Q: What does AM05 give for zinc blende beryllium selenide (space group F-43m, #216) (-1.5% equibiaxial strain in (001))?
A: The hole effective mass (harmonic mean over directions) is 0.351 m_0.

Task: estimate the DFT-PBEsol result for B1 barium selenide (-0.5% equibiaxial strain in (001)).
Answer: K0 42 GPa
Experiment gives unstrained BaSe (Fm-3m) a bulk modulus of 41.5 GPa.

Q: What does PET-OMat-S (machine-learned potential) give for hexagonal close-packed yttrium (+1% equibiaxial strain in (0001))?
A: The V/N is 33.3 A^3/atom.
Measurements on unstrained Y (P63/mmc) find a volume of 33.79 Å³/atom (diffraction).

Q: What does DFT-HSE06 give for monocalcium aluminate (space group P2_1/m, #11)?
A: The calculated band gap is 6.89 eV.

Q: What does CHGNet 0.3.0 (machine-learned potential) give for TaW6 (space group C2/m) (-3.6% biaxial strain in the (001) plane)?
A: The strain energy Es is 28.16 meV/atom and the average in-plane stress (tensile positive) is -8.225 GPa.

Task: estimate the PET-OMAD, quasi-harmonic to first order (on a structure that the potential relaxed and DFT didn't) result for barium zirconium borate (space group R-3, #148).
Answer: MLIP-predicted CLTE at T = 300 K, averaged over the three axes 9.9 ×10⁻⁶ K⁻¹, axial thermal expansivity along a at T = 300 K using a machine-learned force field -5.7 ×10⁻⁶ K⁻¹, coefficient of thermal expansion in the b direction at 300 K calculated with a machine learning interatomic potential -5.7 ×10⁻⁶ K⁻¹ and axial thermal expansivity (1/c)(dc/dT) at 300 K from an ML potential 41.0 ×10⁻⁶ K⁻¹

Task: estimate the optB88-vdW result for the (10-10) surface of delafossite AgCrO2 (space group R-3m) (5.2 Å film) (remark: not the ground state).
Answer: maximum spin magnetic moment on a single atom 3.432 Bohr magnetons

Q: What does r2SCAN+U give for barium nickel tungstate (space group Fm-3m, #225)?
A: The site magnetic moment (max.) is 1.73 Bohr magnetons, the Js is 0.00 T and the energy of the lowest non-ferromagnetic order relative to the ferromagnetic state is -12 meV per magnetic atom.
As measured, it has an ordered moment of 2.3 μB (perovskite, for Ni, neutron diffraction).

Q: What does PBE0 give for F8Pb3Sr (space group I4/mmm, #139)?
A: The formation energy per atom is -2.84 eV/atom.

Task: estimate the r2SCAN+D3 result for skippenite (Bi2Se2Te) (space group R-3m, #166).
Answer: mean Born dynamical charge on Bi 5.69 e, largest principal refractive index 4.64 and wavenumber of the softest optical phonon 42 1/cm

Task: estimate the r2SCAN+rVV10 result for Bi2Ca2CsK (space group Pmn2_1, #31).
Answer: density 4.71 g/cm³, energy above the lowest-energy combination of other phases 39 meV/atom and cohesive energy (E_coh) 2.73 eV/atom

Q: What does DFT-HSE06 give for alpha-thorium tetrachloride?
A: The calculated band gap is 5.40 eV.